[PET-OMAD-S (machine-learned potential)] hcp Cd (P6₃/mmc) (remark: without LO-TO splitting): highest phonon wavenumber at q = 0 (without LO–TO splitting) = 102 cm-1
[rev-vdW-DF2] SnGeO2 (P4/nmm), -3% biaxial strain in the (001) plane (remark: without LO-TO splitting): highest phonon wavenumber at q = 0 (without LO–TO splitting) = 552 cm-1
[DFT-PBE] Ca3BN3 (P4/mmm) (remark: without LO-TO splitting): highest phonon wavenumber at q = 0 (without LO–TO splitting) = 1672 cm-1
[DFT-PBEsol] rhombohedral GaAlPSb (R3m), +3% biaxial strain in the (10-10) plane, other dimensions held (remark: without LO-TO splitting): highest phonon wavenumber at q = 0 (without LO–TO splitting) = 356 cm-1
[DFT-PBEsol] tetragonal NbNi₄ (I4/m) (remark: without LO-TO splitting): highest phonon wavenumber at q = 0 (without LO–TO splitting) = 247 cm-1
[DFT-r2SCAN] hexagonal MgB₂, -2.4% biaxial strain in the (11-20) plane (remark: without LO-TO splitting): highest phonon wavenumber at q = 0 (without LO–TO splitting) = 732 cm-1
[DFT-PBEsol] tetragonal AgSn (I4₁/amd) (remark: without LO-TO splitting): highest phonon wavenumber at q = 0 (without LO–TO splitting) = 132 cm-1
[DFT-PBEsol] cubic BaF₂ (Fm3̄m), at 2 GPa (remark: without LO-TO splitting): highest phonon wavenumber at q = 0 (without LO–TO splitting) = 257 cm-1; vs observed: BaF2 (fluorite, Fm-3m) at ambient pressure: highest zone-centre phonon = 240.9 cm⁻¹ (single crystal, 300 K, Raman spectroscopy)
[DFT-HSE06] orthorhombic Bi₂MoO₆ (Fmm2) (remark: without LO-TO splitting): highest phonon wavenumber at q = 0 (without LO–TO splitting) = 873 cm-1; vs observed: Bi2MoO6 (gamma, Pca21): highest zone-centre phonon = 853 cm⁻¹ (powder, Raman)
[PET-OMAD-S (machine-learned potential)] tetragonal InGa₂AlP₄ (P4̄2m) (remark: without LO-TO splitting): highest phonon wavenumber at q = 0 (without LO–TO splitting) = 412 cm-1
[DFT-r2SCAN] rhombohedral NaZnF₃ (R3c) (remark: without LO-TO splitting): highest phonon wavenumber at q = 0 (without LO–TO splitting) = 512 cm-1
[PET-OMAD-S (machine-learned potential)] YB2 (P6/mmm), on the lattice of ScB2 (remark: without LO-TO splitting): highest phonon wavenumber at q = 0 (without LO–TO splitting) = 804 cm-1
[DFT-r2SCAN] rhombohedral Rb₄Ta₃SbO₁₂ (R3̄m) (remark: without LO-TO splitting): highest phonon wavenumber at q = 0 (without LO–TO splitting) = 853 cm-1
[DFT-PBEsol] anti-CdI2-type Ag₂O (remark: without LO-TO splitting): highest phonon wavenumber at q = 0 (without LO–TO splitting) = 329 cm-1; vs observed: Ag2O (Pn-3m): highest zone-centre phonon = 540 cm⁻¹ (powder, 300 K, far-infrared absorption)
[DFT-r2SCAN] cubic CsTaF₆ (Pa3̄) (remark: without LO-TO splitting): highest phonon wavenumber at q = 0 (without LO–TO splitting) = 686 cm-1
[DFT (LDA)] trigonal GaCuS₂ (P3m1) (remark: without LO-TO splitting): highest phonon wavenumber at q = 0 (without LO–TO splitting) = 403 cm-1; vs observed: GaCuS2 (chalcopyrite, I-42d): highest zone-centre phonon = 372 cm⁻¹ (Raman spectroscopy)